Simulation summary

compound & space group & case & functional & result & experiment \\
\hline
Pb3SnSe3S & Cm & - & PBEsol & incompressibility 55 GPa & - \\
MgCdGe$_{2}$P$_{4}$ & I$\bar{4}$ & - & r2SCAN & highest polar longitudinal optical phonon frequency 404 cm-1 & - \\
Hf$_{2}$TiS$_{6}$ & C2/m & substitutional niobium on the hafnium site ($\mathrm{Nb_{Hf}}$), at the chemical potential limit most favorable to the defect & r2SCAN+rVV10 with HSE06 band edges & defect formation enthalpy with the Fermi energy at midgap 0.34 eV & - \\
C$_{11}$H$_{6}$O$_{4}$ & P$\bar{1}$ & - & HSE06 & computed band gap 3.84 eV & - \\
SrAlON & Pca21 & - & r2SCAN & root-mean-square displacement of strontium atoms along a at 298 K 0.123 angstrom; root mean square displacement (RMSD) of Sr along the crystallographic b axis at 298 K 0.084 angstrom; rms thermal displacement of Sr atoms parallel to c at 298 K 0.091 angstrom; root-mean-square displacement of aluminum atoms along a at 298 K 0.066 angstrom; root mean square displacement (RMSD) of Al along the crystallographic b axis at 298 K 0.072 angstrom; rms thermal displacement of Al atoms parallel to c at 298 K 0.062 angstrom & - \\
FeAl2 & Fddd & (010) surface, ending in Al over Fe & r2SCAN & directionally averaged tensile surface stress -0.5 N/m & - \\
Bi$_{2}$CdGeO$_{6}$ & Pbcn & absolute temperature 300 K & r2SCAN & frequency below which phonons contribute 50% of κ$_{L}$ 51 cm-1; frequency below which phonons contribute 90% of κ$_{L}$ 424 cm-1 & - \\
HfRuRhGe & I$\bar{4}$m2 & - & r2SCAN & g(E$_{F}$) 0.25 per eV per atom & - \\
K$_{2}$SiTeO$_{6}$ & R3 & - & r2SCAN+rVV10 & volume 13.3 A^3/atom & - \\
Mg$_{3}$TaRh$_{4}$ & R$\bar{3}$m & - & r2SCAN & formation energy from the elements -0.66 eV per atom & - \\
non-crystalline YSiMgO$_{x}$ (Y:Si:Mg = 45:37:18) & - & - & a learned potential & density 3.926 g/cm3; atomic number density ρ$_{0}$ 76.390 atoms/nm³; cation coordination number (average) 5.398 & - \\
Ce$_{3}$FeInS$_{7}$ & P6$_{3}$ & - & r2SCAN & in-plane (ab) electron effective mass 50 m₀; conduction-band effective mass along c 2.7 m₀ & - \\
trigonal SiO$_{2}$(01$\bar{1}$1)/orthorhombic ScAlN$_{2}$(010) [wurtzite (10-10)] heterojunction, coincidence cell 3 & - & - & r2SCAN+rVV10 with HSE06 band edges & valence band offset of SiO$_{2}$ with respect to ScAlN$_{2}$ -3.17 eV; conduction band offset of SiO$_{2}$ with respect to ScAlN$_{2}$ 0.488 eV & - \\
Zn$_{3}$V$_{2}$O$_{8}$ & Cmce & substitutional niobium on the vanadium site ($\mathrm{Nb_{V}}$), 1 of 4 replaced & HSE06 & computed width of the largest electronic gap close to E$_{F}$ 4.681 eV; computed highest occupied to lowest unoccupied eigenvalue gap 4.681 eV & undoped Zn3V2O8 (Cmce): band gap 2.96 eV (powder, UV-vis absorption edge with integrating sphere) \\
CaAsP2 & P-1 & neutral As vacancy, 32-atom cell & PBEsol & computed highest occupied to lowest unoccupied eigenvalue gap 0.000 eV & - \\
Ca$_{2}$ScTaO$_{6}$ & R$\bar{3}$ & - & MS0 & volume 12.5 A^3/atom & - \\